DFT results

compound & space group & case & measured & method & bulk modulus B [GPa] \\
\hline
VZr2CN2 & I4mm & - & - & MACE-MPA-0 (machine-learned potential) & 233 \\
cubic perovskite RbCdF$_{3}$ & - & - & bulk modulus 61.4 GPa (perovskite (cubic), 298 K, adiabatic, ultrasonic pulse) & DFT-r2SCAN & 66 \\
Cu2 K1 Na1 O4 & Pmmn & - & - & r2SCAN+rVV10 & 49 \\
scheelite-type BaMoO$_{4}$ & - & at 12 GPa & BaMoO4 (scheelite, I41/a): bulk modulus 56 GPa (high-pressure synchrotron powder X-ray diffraction) & DFT-PBEsol & 111 \\
antifluorite K$_{2}$S & - & - & - & DFT (LDA) & 24 \\
RbKBr2 & P4/mmm & - & - & PET-OMAD-S (machine-learned potential) & 14 \\
Cu3Ir & Pm-3m & - & - & PET-OMAD-S (machine-learned potential) & 195 \\
Zn4TeSe3 & P-43m & - & - & PET-OMAD-S (machine-learned potential) & 58 \\
N1 V2 & Pnnm & - & - & DFT-PBE & 257 \\
Be1 F6 Pd1 & P$\bar{1}$ & - & - & r2SCAN+rVV10 & 32 \\
YVO4 & I41/amd & - & bulk modulus 138 GPa & DFT-PBEsol & 138 \\
Ag2 Au1 In1 & P3m1 & - & - & SevenNet-0 (machine-learned potential) & 72 \\
B2 Bi2 O3 Te3 & P$\bar{1}$ & - & - & r2SCAN+rVV10 & 34 \\
ordered Hf$_{0.75}$Zr$_{0.25}$ & R3m & - & - & DFT-r2SCAN & 102 \\
Sc2TiO5 & Cmcm & - & - & DFT-r2SCAN & 176 \\
ordered RhIn$_{0.5}$Al$_{0.5}$ & Fm$\bar{3}$m & - & - & DFT-r2SCAN & 192 \\
TiRhAl2 & P-6m2 & - & - & DFT-PBEsol & 138 \\
GaAlN2 & P4/mmm & -2.4% biaxial strain in the (001) plane & - & DFT-PBEsol & 275 \\
rhombohedral K2Sn2O3 & R-3m & - & - & DFT-r2SCAN & 33 \\
RbCoMn3O8 & R-3m & - & - & r2SCAN+rVV10 & 62 \\
TaNbSi & P3m1 & - & - & MACE-MPA-0 (machine-learned potential) & 150 \\
C1 N2 Ta2 V1 & P3m1 & - & - & DFT-PBEsol & 332 \\
Ir3 Nb1 & Pm$\bar{3}$m & - & - & vdW-DF2 & 255 \\
Ag1 S2 Y1 & R$\bar{3}$m & no spin & - & r2SCAN+rVV10 & 74 \\